Computed values

DFT-r2SCAN gives UCo3B2 [P6/mmm] an atomic volume of 10.6 Å3/atom. When it is measured, the volume is 10.89 Å³/atom (diffraction).
DFT-r2SCAN gives OsGe [P2_13] an atomic volume of 14.7 Å3/atom.